Simulation summary

Crystal	Space group	System	Method	Mean atomic volume [A^3/atom]	lab value
tetragonal Ca<sub>5</sub>Zn<sub>2</sub>Ga	I4/mcm	-	DFT-r2SCAN	29	-
rhombohedral Li<sub>8</sub>PoO<sub>6</sub>	R-3	-	DFT-r2SCAN	10	-
Ni6O7	P-1	-	DFT-r2SCAN	9	-
Lu3ScHf2C4	C2	-	PET-MAD-S 1.6 (machine-learned potential)	16	-
AlB2-type CrB2	P6/mmm	-	LAK	8	volume 7.82 Å³/atom (diffraction)
monoclinic MgCd<sub>2</sub>TeO<sub>6</sub>	P2<sub>1</sub>/c	-	DFT-r2SCAN	11	-
orthorhombic Ta<sub>3</sub>GaC	Cmcm	-	DFT-r2SCAN	15	-
monoclinic La<sub>4</sub>Co<sub>2</sub>Sn<sub>5</sub>	C2/m	-	DFT-r2SCAN	27	-
rock-salt tin telluride	-	-	HSEsol	31	volume 31.11 Å³/atom (diffraction)
orthorhombic Cu<sub>2</sub>InGaSe<sub>2</sub>S<sub>2</sub>	Fmm2	uniaxial strain ε = -2.25% along [010]	SevenNet-0 (machine-learned potential)	22	-
trigonal ZnS (zinc sulfide)	P3m1	-0.5% biaxial strain parallel to (10-10)	DFT-PBEsol	19	unstrained ZnS (4-layer polytype, P63mc): volume 19.81 Å³/atom (diffraction)
tetragonal Cd<sub>3</sub>As<sub>2</sub>S<sub>8</sub>	P-4n2	-	HSE06+D3	25	-